When BiO2 (C2/c) (+3% uniaxial strain along [001]) is calculated with r²SCAN+D4, the cell volume per atom is 14.4 Å^3/atom. When unstrained BiO2 (C2/c) is measured, the volume is 13.98 Å³/atom (diffraction).
We ran DFT-r2SCAN on MgFe2Pt9 (P4/mmm, No. 123) and found that its cell volume per atom is 14.8 Å^3/atom.
When AgPu2F8 (C2/m, No. 12) is calculated with DFT-r2SCAN, the cell volume per atom is 14.5 Å^3/atom.
We ran DFT-r2SCAN on Li3MgLa2Pd4 (C222, No. 21) and found that its cell volume per atom is 20.1 Å^3/atom.
When Ni4Sb3As (P-6m2, No. 187) is calculated with DFT-r2SCAN, the cell volume per atom is 16.4 Å^3/atom.
We ran DFT-r2SCAN on calcite-type CdCO3 (at 6 GPa) and found that its cell volume per atom is 11.0 Å^3/atom. Experiment gives CdCO3 (R-3c) at ambient pressure a volume of 11.39 Å³/atom (diffraction).
We ran DFT-r2SCAN on GaTi4Se8 (R-3m, No. 166) and found that its cell volume per atom is 23.1 Å^3/atom.
When BeIn2Cl4 (I-42m, No. 121) is calculated with r²SCAN+rVV10, the cell volume per atom is 23.4 Å^3/atom.
We ran DFT-r2SCAN on K5AuP2 (R-3m, No. 166) and found that its cell volume per atom is 30.0 Å^3/atom. In the lab, K5AuP2 (P63/mmc) shows a volume of 32.18 Å³/atom (diffraction).
We ran DFT-r2SCAN on TlVTeO6 (P312, No. 149) and found that its cell volume per atom is 15.5 Å^3/atom.
When Ba2RhSn (R3m, No. 160) is calculated with r²SCAN+rVV10, the cell volume per atom is 40.7 Å^3/atom.
We ran r²SCAN+rVV10 on Tl4PbSe3 (P4/ncc, No. 130) and found that its cell volume per atom is 28.8 Å^3/atom.
We ran r²SCAN+rVV10 on CaAuSb (R3m) and found that its cell volume per atom is 25.6 Å^3/atom. Measurements on CaAuSb (P63/mmc) find a volume of 23.85 Å³/atom (diffraction).
When orthorhombic CsCaI3 (Pnma, No. 62) is calculated with r²SCAN+rVV10, the cell volume per atom is 44.6 Å^3/atom.
When Ba2Cu5Zn5 (Pmmm) is calculated with DFT-r2SCAN, the cell volume per atom is 18.2 Å^3/atom.
When Ti2S3Te (P3m1) is calculated with r²SCAN+rVV10, the cell volume per atom is 21.6 Å^3/atom.
When Zr2TaIn (P4/mmm, No. 123) is calculated with DFT-r2SCAN, the cell volume per atom is 21.3 Å^3/atom.
We ran DFT-PBEsol on spinel Ni2GeO4 (-2% biaxial strain in the (001) plane) and found that its cell volume per atom is 9.7 Å^3/atom.
We ran r²SCAN+rVV10 on Ba2InSbSe5 (Cmc2_1, No. 36) and found that its cell volume per atom is 29.9 Å^3/atom. When it is measured, the volume is 29.56 Å³/atom (153 K, diffraction).
When MgCd2Te3 (Cmc2_1, No. 36) (-0.75% uniaxial strain along [001]) is calculated with MACE-MPA-0 (machine-learned potential), the cell volume per atom is 36.0 Å^3/atom.
We ran DFT-r2SCAN on Hf3NbAl2 (C2/m, No. 12) and found that its cell volume per atom is 19.1 Å^3/atom.
We ran DFT-r2SCAN on LaRuGe (P4/nmm) and found that its cell volume per atom is 22.2 Å^3/atom.
When Gd4Si2O7S3 (I4_1/amd, No. 141) is calculated with DFT-r2SCAN, the cell volume per atom is 15.0 Å^3/atom. Experiment gives it a volume of 14.93 Å³/atom (diffraction).
We ran DFT-PBEsol on RbAg2AuS2 (C2/m, No. 12) and found that its cell volume per atom is 27.5 Å^3/atom.